DFT (r2SCAN) predicts that trigonal Pb₂GeF₆ in P31m has a calculated band-gap energy of 3.0 eV.

hybrid DFT (HSE06) gives hexagonal KYS₂ in P6₃mc a calculated band-gap energy of 3.4 eV. Experiment gives KYS2 (R-3m) an optical gap of 4.01 eV (at room temperature, from photoluminescence excitation spectra, on an Eu-doped single crystal).